Calculated properties

We ran r²SCAN with HSE06 band edges on Tb on Ti's site in beta-Al2TiO5 [Cmcm] (remark: further charges may be stable) and found that its emission linewidth at 300 K for electron capture by the 0 charge state is 0.83 eV.
We ran r²SCAN+rVV10 on Ba2CaPt4Sb3 [P-4m2] and found that its cell volume per atom is 24.4 A^3/atom.
We ran EAM (force field) on Ni2AgCu5 [C2/m] (-1% biaxial strain parallel to (010)) and found that its strain energy per atom is 1.294 meV per atom and its mean in-plane stress σ∥ (positive = tensile) is -1.629 GPa.
When LaS (100) grown on MnIr (110) is calculated with r²SCAN+rVV10, the work of separation is 2.22 J/m2, the shortest interatomic distance across the interface is 2.56 Å and the Φ(LaS) − Φ(MnIr) is -2.81 eV.
We ran r²SCAN+rVV10 on PbSn3Cl8 [Pm-3m] and found that its electron band mass is 0.48 mₑ.
When conduction-band electrons in LaPS [Pnma] is calculated with r²SCAN + spin-orbit coupling (remark: The undoped crystal's own electrons and holes change the coefficient by 10 μV/K or more up to 10¹⁸ per cm³ at 600 K and up to 10¹⁹ at 900 K, and the second set's often at heavier doping and lower temperature too. Those values hang on the gap, and on giving electrons and holes the same relaxation time. r2SCAN usually makes a gap too narrow. HSE06 gives these bands a gap of 0.73 eV), the S (300 K, doping 1e+18 cm⁻³) is -363 uV/K, the S (300 K, doping 1e+19 cm⁻³) is -177 uV/K and the S (300 K, doping 1e+20 cm⁻³) is -51 uV/K.
When Zr3Ir2AuAl3 [P-62m] is calculated with r2SCAN meta-GGA (remark: metallic, and in good metals electrons carry most of the heat), the Pugh's ductility index (B/G) is 2.56, the longitudinal wave speed cL is 5.08 km/s, the transverse speed of sound is 2.58 km/s, the mean sound speed is 2.89 km/s, the θD is 330 K and the minimum lattice thermal conductivity is 0.84 W m⁻¹ K⁻¹.
We ran HSE06 hybrid DFT on Li2Nb2Se3S [P3m1] (+1.5% uniaxial strain along [11-20]) and found that its calculated smallest direct gap is 1.431 eV, its strain energy per atom is 1.881 meV per atom and its uniaxial stress (+ tensile, − compressive) is 2.295 GPa.
In the lab, unstrained WS2 (P63/mmc) shows a highest zone-centre phonon of 438.3 cm⁻¹ (powder, 300 K, infrared reflectance). When tungstenite (WS2) [P63/mmc] (+2.25% shear deformation between [11-20] and [0001]) is calculated with r²SCAN+D3(BJ) (remark: without LO-TO splitting), the highest Γ-point phonon frequency is 445 cm^-1.
In experiments on LiF (Fm-3m), the shear modulus is 48.9 GPa (298 K, Hill average of single-crystal elastic constants, ultrasonic), the Young's modulus is 116 GPa (cubic, polycrystal, 293 K), the Poisson's ratio is 0.215 (298 K, adiabatic, Hill average of single-crystal elastic constants, ultrasonic), the C11 is 113.6 GPa (295 K) and the C12 is 47.67 GPa (NaCl type, single crystal, 298 K). We ran HSEsol on LiF and found that its rigidity modulus μ of the isotropic aggregate is 57.3 GPa, its polycrystalline elastic modulus E is 138 GPa, its isotropic Poisson ratio ν is 0.206, its single-crystal elastic constant C11 is 138 GPa, its single-crystal elastic constant C12 is 48.7 GPa and its single-crystal elastic constant C13 is 48.7 GPa.
When C9H7N5 [P-1] is calculated with DD-r²SCANH, the calculated smallest direct gap is 6.454 eV.
We ran DFT (PBEsol) on Ti2W10Al3Cu [Fmm2] (+1.5% biaxial strain parallel to (001)) and found that its density of states N(E) averaged over approximately EF ± 0.4 eV is 0.793 states/eV per atom, its strain energy per atom is 10.51 meV per atom and its mean in-plane stress σ∥ (positive = tensile) is 7.239 GPa.